Calculated properties

formula & symmetry & case & expt. & functional & cell volume per atom [A^3/atom] \\
\hline
tetragonal Ga1 Ni1 Zn1 & P4$_2$/mmc & - & - & SevenNet-0 (machine-learned potential) & 15.2 \\
rhombohedral gallium(II) sulfide & R3m & -1.5% biaxial strain in the (0001) plane & unstrained GaS (P63/mmc): volume 21.57 Å³/atom (diffraction) & r2SCAN+D3(BJ) & 20.9 \\